DFT results

r2SCAN+rVV10 predicts that La₈GeAs₃Te₄ in R-3m, #166 has an elastic constant C11 of 111 GPa, an elastic constant C12 of 33.2 GPa, an elastic constant C13 of 49.0 GPa, an elastic constant C33 of 94.0 GPa, an elastic constant C44 of 53.1 GPa and an elastic constant C14 of -21.9 GPa.
r2SCAN+rVV10 gives Cu₂MnSnTeSe₃ in Cm, #8 an E_hull of 41 meV per atom, an E_coh of 3.63 eV/atom, a mass density of 5.61 g/cm^3 and a DFT+SOC formation energy of -0.404 eV/atom.
DFT (r2SCAN) gives Br substituting for Cu in LaCuO3 in R-3c (1 in 8) (remark: doubtful) a ΔE_sub of 3.6 eV.
DFT (r2SCAN) gives Ca₂Ir₃Zn in R-3m, #166 a plasma energy of 3.47 eV, a Fermi-surface rms average of vF of 3.62 ×10⁵ m/s, a bulk resistivity × electron mean free path of 15.7 ×10⁻¹⁶ Ω m², a min. plasma freq. of 3.18 eV, a largest principal plasma frequency of 3.61 eV and a ρλ product along the best axis of 13.9 ×10⁻¹⁶ Ω m².
DFT (r2SCAN) predicts that V₆Mo₅Fe in Immm, #71 has a second-largest principal plasma energy ħω_p as a fraction of the largest of 0.89, a planar-surface αs of 33 %, a luminous transmittance in daylight (10 nm film) of 15 %, a plasmonic figure of merit −ε′/ε″ at 633 nm of 0.08, an optical reflectivity at a wavelength of 633 nm of 61 % and a polarization contrast in reflectance at 633 nm of 1 points.
r2SCAN+U predicts that CrOF in P2₁/m, #11 has a Cr–O nearest-neighbor distance of 1.88 angstrom and a Cr–F nearest-neighbor distance of 1.92 angstrom.
DFT (PBEsol) gives BaSrCu2S2F2 in P4mm a minimum optical phonon frequency ω_min at the Γ point (imaginary modes negative) of 66.35 cm⁻¹, a mean high-frequency relative permittivity of 5.700, a long-wavelength refractive index n∞ averaged over polarisation directions of 2.388 and a birefringence n∥ − n⊥ relative to the optic axis of -0.418.
SOGGA predicts that stannite-type Cu₂CdSnSe₄ has a calculated largest Eg near the Fermi energy of 0.396 eV and a calculated occupied-unoccupied gap of 0.000 eV. In the lab, it shows a band gap of 0.96 eV.
r2SCAN+DMFT at 600 K with no U on the anions predicts that Ti₄N₅ in I4/m, #87 (double counting: following, bands: r2scan, kelvin: 600, wavelength: 5000) has a paramagnetic gap from the DMFT optics calculation of 0.0 eV, a reflectance at a wavelength of 5000 nm from dynamical mean-field theory of 92 %, a DMFT-calculated linear absorption coefficient for 5000 nm light of 31.9 per μm, an optical spectral weight ratio SW_DMFT/SW_band (0.5 eV cutoff) of 92 %, a DMFT solar absorptance of a flat surface of 63 % and a DMFT-calculated visible light transmission (VLT) through a 10 nm metal layer of 43 %.
DFT (r2SCAN) gives BaCr2As2 in I4/mmm a mean αL (1000 K) of 16.9 ppm/°C.
r2SCAN+U predicts that Cu₉O₂(PO₄)₄(OH)₂ in P-1, #2 has an E_hull of 0.0 meV per atom and a mass density of 4.49 g/cm^3.
r2SCAN+rVV10 with dielectric-dependent hybrid r2SCAN band edges predicts that F-43m BN(110) on Fd-3m C(110) (remark: this method missed its lab check) has a conduction band offset ΔEc (positive if lower in C) of -0.91 eV.
DFT (r2SCAN) predicts that LaSc4 in I4/m has a Vzz(La) of -1.96 ×10²¹ V/m², a ηQ(La) of 0.00, a La quadrupolar coupling constant CQ (absolute value) of 9.77 MHz, a maximum lanthanum nuclear quadrupole resonance (NQR) frequency of 2.09 MHz, a Vzz(Sc) of 2.14 ×10²¹ V/m² and a ηQ(Sc) of 0.23.
r2SCAN+rVV10 gives Sr6PN2 in R-3 a ηQ(N) of 0.00.
hybrid DFT (HSE06) gives Sr₃NiInO₆ in P2₁/c, #14 a calculated band-gap energy of 2.4 eV.
r2SCAN + SOC predicts that Ti4Fe3Co2 in P-3m1 has a net spin magnetization of 0.52 T.
DFT (LDA) predicts that 1T-VSe2 in P-3m1 (-1.6% biaxial strain in the (0001) plane) (remark: doubtful) has a cell volume per atom of 18 Å^3/atom.
r2SCAN+rVV10 gives La₆As₂PS₃ in C2/m, #12 an optical absorption per unit volume of a small spherical particle in water between 400 and 700 nm of 9.3 μm²/μm³ and an optical absorption per unit volume of a small spherical particle in water between 700 and 1350 nm of 24 μm²/μm³.
r2SCAN+D3(BJ) predicts that a two-dimensional crystal of Hf₂ZrSn₂S₁₀ in Cm, #8 (2L) has an average nearest-neighbor distance of 2.534 angstrom, a geometric thickness (center to center of the outermost atoms) of 9.039 angstrom and an average interlayer spacing of 5.944 angstrom.
r2SCAN+rVV10 gives Fd-3m NdPt2(111) on R-3m PtCoO2(0001) a W_sep of 5.23 J/m², a shortest nearest-neighbour distance across the interface of 2.69 angstrom and a work function of NdPt₂ minus that of PtCoO₂ of -1.66 eV.
DFT (r2SCAN) gives antifluorite Na₂O an average net Bader charge per Na atom of 0.82 e and an average net Bader charge per O atom of -1.64 e.
a hydrogen-like model (on r2SCAN's band mass) predicts that a P interstitial defect in Bi₂O₂Te in I4/mmm, #139 (remark: a hydrogen-like estimate) has an energy of the defect's acceptor level (E_VBM = 0) of 0.00 eV and a depth of the deepest CTL from the closest band edge of 0.00 eV.
DFT (r2SCAN) predicts that MgNbPd₆ in P4/mmm, #123 has a Nb quadrupolar coupling constant CQ (absolute value) of 4.93 MHz and a maximum niobium nuclear quadrupole resonance (NQR) frequency of 0.822 MHz.
DFT (r2SCAN) predicts that Y₆C₂OS₃ in C2/m, #12 has an elastic constant C11 of 211 GPa, an elastic constant C12 of 62.8 GPa, an elastic constant C13 of 67.5 GPa, an elastic constant C22 of 212 GPa, an elastic constant C23 of 67.7 GPa and an elastic constant C33 of 205 GPa.
r2SCAN + SOC predicts that MnCuAu₂ in P4/mmm, #123 has an orbital contribution to the Au magnetic moment with spins oriented along the c axis of 0.018 Bohr magnetons and an orbital moment μL of Au for spins parallel to the a axis of 0.024 Bohr magnetons.
DFT (r2SCAN) gives PtPdSe₄ in P2₁/c, #14 (under biaxial strain of +3% in the (001) plane) a calculated band-gap energy of 0.0 eV.
r2SCAN+SOC predicts that Mo2SnPb3 in Fmm2 has an E_f of 0.3 eV/atom.
r2SCAN with HSE06 band edges predicts that crystalline Os/a-Al₂O₃ (remark: a learned potential made the glass; doubtful) has a p-type Schottky barrier of 3.52 eV.
DFT (LDA) predicts that Li2NiO2 in P-3m1 has a highest spin magnetic moment among all atomic sites of 1.502 Bohr magnetons.
DFT (r2SCAN) gives Sc₅NbGa₆ in C2/m, #12 a d(log moment)/d(log volume) of 1.24 and a bulk modulus of elasticity of 90.1 GPa.
r2SCAN+rVV10 predicts that TlBaSBr in R3m, #160 has a calculated direct band gap of 3.02 eV and a calculated fundamental gap including spin–orbit effects of 2.86 eV.
DFT (r2SCAN) gives CuPd₃Se₆ in R3, #146 an elastic constant C11 of 140 GPa, an elastic constant C12 of 81.7 GPa, an elastic constant C13 of 81.6 GPa, an elastic constant C33 of 107 GPa, an elastic constant C44 of 25.4 GPa and an elastic constant C14 of 2.1 GPa.